Na2BaOsH6 (F-43m) by DFT (r2SCAN) → energy of formation -0.45 eV per atom
NaCuFeF₆ (C2, #5) by DFT (r2SCAN) → density 3.70 g/cm³, cohesive energy 4.09 eV/atom
LaPtBiSb (P4/nmm, #129) by DFT (r2SCAN) → density 10.19 g/cm³, energy above competing phases 89 meV/atom, cohesive energy 4.53 eV/atom, states at Fermi level 0.68 per eV per atom
GaAl4P3As2 (R3m) by DFT (PBEsol) → mean electron mass 0.33 electron masses
Y₃RuI₃ (P2₁/m, #11) by r2SCAN+rVV10 → spin polarisation of the current, negative for the minority spin 0.0 %, root-mean-square Fermi velocity 1.82 10⁵ m/s, lowest plasma frequency of any direction 0.38 eV, resistivity times mean free path 140.3 10⁻¹⁶ Ω m², resistivity times mean free path, along the best axis 62.3 10⁻¹⁶ Ω m², resistivity times mean free path, along the worst axis 451.4 10⁻¹⁶ Ω m²
Cr₈Al₃B₆ (Cmmm, #65) by DFT (r2SCAN) → volume 10.0 Å³ per atom
AgCuGa (P3m1, #156) by PET-OMat-S (machine-learned potential) → lowest optical phonon at the zone centre (negative if imaginary) 59.54 cm⁻¹
Mg₂Ni₃Sn₂ (R3m, #160) by DFT (r2SCAN) → energy of formation -0.28 eV per atom
TiCo2Zn (Fm-3m) by DFT (r2SCAN) → net moment 0.00 μB per atom
ilmenite-type MnSnO₃ by DFT (r2SCAN) → volume 12.0 Å³ per atom [experiment: volume 12.02 Å³/atom (diffraction)]
rock-salt BaPo by hybrid DFT (HSE06) → calculated least direct gap 2.54 eV
Mg(IO3)2 (P21) by DFT (PBE) → volume 15.9 Å³ per atom
cubic BAs, +1.5% biaxial strain in the (001) plane by WC → mean electron mass 0.30 electron masses
KSrBi (P4/nmm, #129) by r2SCAN+rVV10 → bulk modulus 16 GPa
Mn₅Fe₂ZnC₂ (Immm, #71) by DFT (r2SCAN) → largest atomic moment 3.16 μB, magnetisation 2.05 T, size of the spin polarisation at Fermi level 36 %, lead of parallel spins over the best other order 5 meV per magnetic atom
RbSnBr₃ (Pm3̄m, #221) by DFT (PBE) → mean electron mass 0.12 electron masses
Nb₂C (P3̄m1, #164) by DFT (PBEsol) → phonon-limited resistivity at 300 K along the best direction 34.15 μΩ cm, ratio of the highest to the lowest resistivity by direction 1.05, phonon-limited resistivity at 77 K by Ziman's formula 4.39 μΩ cm, rise of the phonon-limited resistivity with temperature at 300 K 0.40 % per K, Drude lifetime of the electrons at 300 K 13.3 fs, plasma energy in PBEsol 3.23 eV
NaCo₂(PO₄)₂ (P1, #1) by DFT (r2SCAN) → volume 12.7 Å³ per atom
Ti₂TaCuCd (I4mm, #107) by DFT (r2SCAN) → density 8.99 g/cm³, energy above competing phases 60 meV/atom, cohesive energy 4.49 eV/atom, states at Fermi level 0.78 per eV per atom
NbFeSb (F-43m) by DFT (PBEsol) → bulk modulus 184 GPa
OsSi (Pm-3m) by DFT (r2SCAN) → density 14.33 g/cm³, energy above competing phases 27 meV/atom, cohesive energy 6.74 eV/atom, states at Fermi level 0.13 per eV per atom [experiment: density 13.98 g/cm³ (CsCl type)]
ScCrS3 (Pnma) by DFT (r2SCAN) → largest atomic moment 2.65 μB, magnetisation 0.00 T, lead of parallel spins over the best other order -3 meV per magnetic atom
Fe₃Ni₄Sb₄ (I4̄2m, #121) by DFT (r2SCAN) → volume 17.7 Å³ per atom
Na4PtH4 (I4/m) by r2SCAN+rVV10, for the best-conducting or the mean polarisation → energy of the lowest plasmon for the best-conducting or the mean polarisation 3.51 eV
double perovskite Cs₂AgInF₆ (Fm3̄m, #225) by PBE0 → calculated least direct gap 5.05 eV, density 5.23 g/cm³, energy above competing phases -29 meV/atom
SiBr₂Cl₄ (P1, #1) by r2SCAN+rVV10 with independent particles and HSE06's gap → electronic permittivity by independent particles 3.66, limiting solar efficiency of a film 500 nm thick 16.6 %, absorption coefficient at 589 nm 0.00 per μm
NaYHg₄O₄ (C2/m, #12) by DFT (r2SCAN) → net moment 0.00 μB per atom
LaInSb2 (Cmcm) by DFT (PBEsol) → resistivity at 300 K 30.0 μΩ cm
Cu₂NiO₄ (Imma, #74), double counting: following, kelvin: 600 by PBEsol+DMFT at 600 K, paramagnetic → paramagnet's gap by DMFT 0.0 eV, paramagnet's largest lasting local moment along one axis by DMFT 0.8 μB, largest instantaneous local moment along one axis by DMFT 1.22 μB
MgIn₂O₂Cl₄ (C2/m, #12) by DFT (r2SCAN) → hole mass in the heaviest direction 18.2 mₑ, holes' distance to the next band at their edge 0.07 eV, electrons' least distance to the next band, among the states near their edge 1.65 eV, holes' least distance to the next band, among the states near their edge 0.00 eV
LiIrZn2 (Fm-3m) by DFT (r2SCAN) → net moment 0.00 μB per atom
Na₂Ca₈O₉ (R3̄m, #166) by DFT (r2SCAN) → calculated band gap 3.78 eV